Simulation summary

9R-BaRuO3 [R-3m]
functional: PBE
D_calc: 6.75 g/cc
E_compound − E_competing phases: -22 meV per atom
E_coh: 5.41 eV atom⁻¹
electronic DOS g(E_F): 0.28 per eV per atom

In4Ir [P4/mmm]
functional: r2SCAN
D_calc: 8.82 g/cc
E_compound − E_competing phases: 38 meV per atom
E_coh: 3.53 eV atom⁻¹
electronic DOS g(E_F): 0.45 per eV per atom

Tl2Ba4Cu2O9 [Pmmm]
functional: r2SCAN
D_calc: 7.01 g/cc
E_coh: 4.49 eV atom⁻¹

ZB gallium arsenide, -2% biaxial strain in the (001) plane
functional: PBEsol
D_calc: 5.410 g/cc
mean nearest-neighbour distance: 2.435 angstrom
min. Ga–1NN distance: 2.435 angstrom
longest center-to-vertex distance in the Ga coordination polyhedron: 2.435 angstrom
out-of-plane strain ε_⊥ for the (001) orientation: 1.793 %
measured: unstrained GaAs (cubic, F-43m): density = 5307 kg/m³ (single crystal)

iron(III) niobate (FeNbO4) [C2/m]
functional: r²SCAN+U
D_calc: 4.60 g/cc
E_compound − E_competing phases: -17 meV per atom

Be10P2Se7 [P3m1]
functional: r²SCAN+rVV10
D_calc: 3.81 g/cc
E_compound − E_competing phases: 39 meV per atom
E_coh: 4.16 eV atom⁻¹

NaOsO2Cl2 [Amm2]
functional: r2SCAN
D_calc: 4.83 g/cc
E_compound − E_competing phases: 41 meV per atom
E_coh: 4.21 eV atom⁻¹
electronic DOS g(E_F): 0.23 per eV per atom

CuCaSr [Cmcm]
functional: r2SCAN
D_calc: 3.12 g/cc
E_coh: 2.65 eV atom⁻¹
electronic DOS g(E_F): 0.75 per eV per atom

Fe2AuF3 [C2]
functional: r2SCAN
D_calc: 5.50 g/cc
E_compound − E_competing phases: 418 meV per atom
E_coh: 3.92 eV atom⁻¹

Cu2KSe2 [I4/mmm]
functional: r²SCAN+rVV10
D_calc: 5.15 g/cc
E_coh: 3.56 eV atom⁻¹
electronic DOS g(E_F): 0.502 per eV per atom

Nb4Se [P42/m]
functional: r²SCAN+rVV10
D_calc: 8.12 g/cc
E_compound − E_competing phases: 6 meV per atom
E_coh: 6.33 eV atom⁻¹
electronic DOS g(E_F): 0.69 per eV per atom

InReZr2 [P4/mmm]
functional: r2SCAN
D_calc: 10.20 g/cc
electronic DOS g(E_F): 0.262 per eV per atom

ThCs2I3Cl3 [R3m]
functional: r2SCAN
D_calc: 4.10 g/cc
E_compound − E_competing phases: 18 meV per atom
E_coh: 3.72 eV atom⁻¹

Hf3CaSe6Cl2 [R-3m]
functional: r²SCAN+rVV10
D_calc: 6.01 g/cc
E_compound − E_competing phases: 27 meV per atom
E_coh: 5.26 eV atom⁻¹

Heusler SnNi2Sc
functional: PBEsol
D_calc: 7.920 g/cc
mean nearest-neighbour distance: 2.675 angstrom
lattice parameter a: 6.177 angstrom
average of the 8 shortest interatomic distances from the Sn site: 2.675 angstrom
measured: a = 6.228 Å (diffraction)

Ag2TeBr6 [P-31m]
functional: r²SCAN+rVV10
D_calc: 5.13 g/cc
E_compound − E_competing phases: 9 meV per atom
E_coh: 2.38 eV atom⁻¹

Al8Be9Y2 [R-3m]
functional: r2SCAN
D_calc: 3.07 g/cc
E_coh: 3.80 eV atom⁻¹
electronic DOS g(E_F): 0.409 per eV per atom

Ho9Ti6TaO28 [Cm]
functional: r2SCAN
D_calc: 7.51 g/cc

BeGeAs2 [I-42d]
functional: r2SCAN
D_calc: 4.86 g/cc
E_compound − E_competing phases: -66 meV per atom
E_coh: 3.60 eV atom⁻¹

TmTl3TeSe5 [Cm]
functional: r²SCAN+rVV10
D_calc: 7.64 g/cc
E_compound − E_competing phases: 37 meV per atom

Pd3Ru2 [R-3m]
functional: r2SCAN
D_calc: 12.11 g/cc
E_compound − E_competing phases: 196 meV per atom
E_coh: 4.78 eV atom⁻¹
electronic DOS g(E_F): 1.28 per eV per atom

ramsdellite-type titanium dioxide
functional: PBE
D_calc: 3.76 g/cc
E_compound − E_competing phases: 59 meV per atom
E_coh: 6.84 eV atom⁻¹
measured: density = 3.87 g/cm³ (TiO2-R (ramsdellite)); TiO2 (phase not stated): cohesive energy = 6.45 eV per atom (heats of formation)

Mn2SbAs [P-6m2]
functional: r2SCAN
D_calc: 6.49 g/cc
E_compound − E_competing phases: 38 meV per atom
E_coh: 3.27 eV atom⁻¹
electronic DOS g(E_F): 0.42 per eV per atom

3R-Ga2Fe2S5
functional: r²SCAN+rVV10
D_calc: 4.01 g/cc
E_coh: 4.12 eV atom⁻¹